We ran r2SCAN+rVV10 on hexagonal Ga$_{3}$Cd$_{2}$P$_{3}$Se$_{2}$ [P6$_{3}$/mmc] and found that its volume is 23 Å³ per atom. When Th3P4-type Th$_{3}$Sb$_{4}$ is calculated with HSE06, the volume is 30 Å³ per atom. When Th3Sb4 (I-43d) is measured, the volume is 29.51 Å³/atom (diffraction). We ran r2SCAN on orthorhombic Sn$_{2}$FeTaLa [Cmmm] (SL with (m, n) = (2, 2)) and found that its volume is 23 Å³ per atom. When orthorhombic GaIr$_{2}$ [Cmc2$_{1}$] is calculated with r2SCAN, the volume is 14 Å³ per atom.